DFT results

At the DFT-PBEsol level, tetragonal Ni$_{5}$MnP [P4/mmm, tetragonal] shows an a-axis length of 3.553 angstrom, a lattice parameter c of 6.175 angstrom, a volumetric mass density of 8.081 g/cm3 and an average distance from each atom to its closest neighbor of 2.295 angstrom. At the DFT-r2SCAN level, Na substituting for Li in antifluorite Li2S [Fm-3m] (1 in 32) shows an a-axis length of 5.717 angstrom, an average bond length at the dopant site (4 nearest neighbors) of 2.605 angstrom and a ΔV$_{atom}$/V$_{atom}$ of 1.779 %. At the rVV10 level, CH7Ga3O [P-1] shows an a-axis length of 6.465 angstrom, a lattice constant b of 6.816 angstrom, a lattice parameter c of 8.597 angstrom, a volumetric mass density of 2.335 g/cm3, an average distance from each atom to its closest neighbor of 1.506 angstrom and a shortest Ga–neighbor distance in the first coordination shell of 1.553 angstrom. When MgI2 (P-3m1) is measured, a = 4.14 Å (CdI2 type). According to vdW-DF3-opt2, CdI2-type magnesium diiodide [P-3m1, trigonal] has an a-axis length of 4.152 angstrom and a lattice parameter c of 6.801 angstrom. In experiments on RuSc (Pm-3m), a = 3.203 Å (diffraction) and the density is 7.4 g/cm³ (B2). According to DFT-r2SCAN, CsCl-type RuSc has an a-axis length of 3.199 angstrom, a volumetric mass density of 7.404 g/cm3, an average distance from each atom to its closest neighbor of 2.771 angstrom and a mean interatomic distance between scandium and its 8 nearest neighbouring atoms of 2.771 angstrom. According to DFT-HSE06, AgIn3As2S2 [P-4m2] has an a-axis length of 4.221 angstrom, a lattice parameter c of 11.96 angstrom, a volumetric mass density of 5.191 g/cm3, an average distance from each atom to its closest neighbor of 2.568 angstrom, a shortest In–neighbor distance in the first coordination shell of 2.525 angstrom and a distance from In to its farthest first-shell neighbor of 2.622 angstrom. At the rVV10 level, SnS [P4/m] shows an a-axis length of 10.85 angstrom and a lattice parameter c of 3.929 angstrom. At the DFT-r2SCAN level, a Tl-on-Cd substitution (TlCd) in orthorhombic Cd$_{2}$SnO$_{4}$ (dicadmium stannate) [Pbam, orthorhombic] (1 in 8) shows an a-axis length of 5.615 angstrom, a lattice constant b of 10.02 angstrom, a lattice parameter c of 3.212 angstrom, an average bond length at the dopant site (6 nearest neighbors) of 2.403 angstrom and a ΔV$_{atom}$/V$_{atom}$ of 1.794 %.